When Sc2PbSnO6 [No. 146] is calculated with HSE06 hybrid DFT, the lowest zone-centre optic mode frequency (negative when imaginary) is 80.58 1/cm.
We ran r2SCAN meta-GGA on BaSrZn2O2Te2 [No. 156] and found that its strongest IR peak position is 521 1/cm, its intensity of the strongest infrared line is 1065 km/mol, its total IR intensity is 3357 km/mol and its largest ω_LO among the polar modes is 584 1/cm.
When Mo2TeS3 [No. 156] is calculated with r2SCAN+rVV10 and r2SCAN, the elastic constant C11 is 205 GPa, the elastic constant C12 is 50.1 GPa, the elastic constant C13 is 11.3 GPa, the elastic constant C33 is 50.7 GPa, the elastic constant C44 is 16.1 GPa and the elastic constant C14 is 0.0 GPa.
We ran r2SCAN meta-GGA on cadmium telluride (001) contacted by LaIr5 and found that its interface energy is -0.76 J m⁻².
When GaCrBr2F [No. 123] is calculated with HSE06 hybrid DFT, the calculated band gap is 0.65 eV.
We ran rVV10 on Pd(IO3)2 [No. 61] and found that its mean atomic volume is 14.9 Å^3/atom. Experimentally, Pd(IO3)2 (Pbca) has a volume of 14.76 Å³/atom (293 K, diffraction).
When CdAs2O6 [P-31m] is calculated with r2SCAN meta-GGA, the ΔE(VB1–VB2) is 0.00 eV.
When Na4DyEr3Se8 [No. 166] is calculated with r2SCAN+rVV10, the shortest Er–Se bond length is 2.83 angstrom, the shortest Dy–Se bond length is 2.85 angstrom and the shortest Na–Se bond length is 2.98 angstrom.
We ran r2SCAN+rVV10 on hexagonal niobium disilicide (0001) with a cubic ScPd3(100) overlayer, coincidence cell 4 and found that its work of interfacial separation is 4.01 J m⁻², its closest atomic contact across the interface is 2.32 angstrom and its ΔΦ (ScPd3 relative to NbSi2) is 0.626 eV.
When langbeinite-type K2Be3Mn2F12 is calculated with r2SCAN+U, the N_v at 300 K is 1.1e+21 per cm³, the E(VB) − E(VB−1) in the spin channel of the valence-band maximum is 0.00 eV and the absolute energy difference between the majority- and minority-spin VBMs is 0.15 eV.
When In8As [No. 139] is calculated with r2SCAN meta-GGA, the formation energy is 0.04 eV per atom.
When interstitial H in MgCrO4 [Cmcm] (in equilibrium with the phases into which the crystal would decompose) is calculated with r2SCAN with HSE06 band edges, the formation energy for E_F in the middle of the band gap is 0.39 eV.